DFT results

Crystal	Symmetry	Case	Method	Remark	Result	observed
FrMnF4·2H2O	C2/c	-	r²SCAN+U	-	effective mass of holes at 6° to the ab-plane normal 6.8 m0; mh at 6° to [100] 14 m0; hole effective mass along b 17 m0	-
Sc5Mg2Co2Pd	P4/mbm	-	r2SCAN	-	average Bader volume per Sc atom 13.4 Å³; average Bader volume per Mg atom 15.6 Å³; average Bader volume per Co atom 32.7 Å³; average Bader volume per Pd atom 31.8 Å³	-
BaInGeH	P3m1	-	HSE06	-	density 5.660 g/cc; ⟨dNN⟩ 2.316 angstrom; lattice constant a 4.546 angstrom; lattice parameter c 5.340 angstrom; average distance from the Ba site to its 3 nearest neighbors 2.679 angstrom	a = 4.535, c = 5.279 Å (powder neutron diffraction)
junction between Si0.75Ge0.25 and Si grown on Si(001)	-	-	HSE06 + SOC	-	conduction band lineup (Si measured from Si0.75Ge0.25) -0.077 eV; valence band lineup (Si0.75Ge0.25 measured from Si) 0.264 eV; computed band gap of Si0.75Ge0.25 0.935 eV; computed band gap of Si 1.123 eV	the interface of Si with Si0.75Ge0.25: conduction band offset = 20 meV (Si0.75Ge0.25's edge is the higher, film, SiGe compressively strained on unstrained Si, type II, heavily doped, uncertainty at least 60 meV, X-ray photoelectron spectroscopy); the interface of Si0.75Ge0.25 with Si: valence band offset = 0.13 eV (Si0.75Ge0.25's edge is the higher)
Mg2InGa8	P4/mmm	-	r2SCAN	-	electric field gradient (EFG) Vzz at magnesium nuclei 0.02 ×10²¹ V/m²; electric field gradient (EFG) Vzz at indium nuclei -4.64 ×10²¹ V/m²; asymmetry parameter of the electric field gradient at In 0.00; unsigned quadrupole coupling constant (QCC) of In 86.5 MHz; highest zero-field quadrupole resonance frequency of the In nuclei 14.4 MHz	-
Li3Ga(BO3)2	P-1	holes	HSE06 + SOC	The holes are so heavy that they may hop rather than move in bands, which the calculation assumes	Seebeck coefficient S at T = 300 K and doping concentration 1e+18 cm⁻³ 737 uV/K; Seebeck coefficient S at T = 300 K and doping concentration 1e+19 cm⁻³ 538 uV/K; Seebeck coefficient S at T = 300 K and doping concentration 1e+20 cm⁻³ 340 uV/K; Seebeck coefficient S at T = 300 K and doping concentration 1e+21 cm⁻³ 144 uV/K	-
EuPd2Sb2	P4/nmm	(101) surface plane, terminated by half a layer of Eu over PdSb	r2SCAN	-	site-projected magnetic moment of the outermost Eu atoms 6.88 μ_B	-
LuZnSn2	P4/nmm	-	r2SCAN	-	energy of the highest-frequency phonon mode 22 meV	-
SrOs4Sb12	Im-3	-	r2SCAN	-	volume-specific absorption cross-section σ_abs/V of a small sphere in H₂O (400–700 nm) 5.7 μm²/μm³; volume-specific absorption cross-section σ_abs/V of a small sphere in H₂O (700–1350 nm) 2.6 μm²/μm³	-
P63/mmc AgAlO2(10-10) on Fd-3m Ge(110)	-	-	r²SCAN+rVV10 with HSE06 band edges	-	valence band lineup (AgAlO2 measured from Ge) -2.19 eV; conduction band lineup (AgAlO2 measured from Ge) 0.0126 eV	-
CaAg	Cmcm	-	r2SCAN	-	median phonon energy weighted by contribution to the resistivity at 77 K 8.3 meV	-
Mg2Y3Au3In	Amm2	(010) surface, 6.5 Å film	TASK	-	work function φ 2.89 eV	-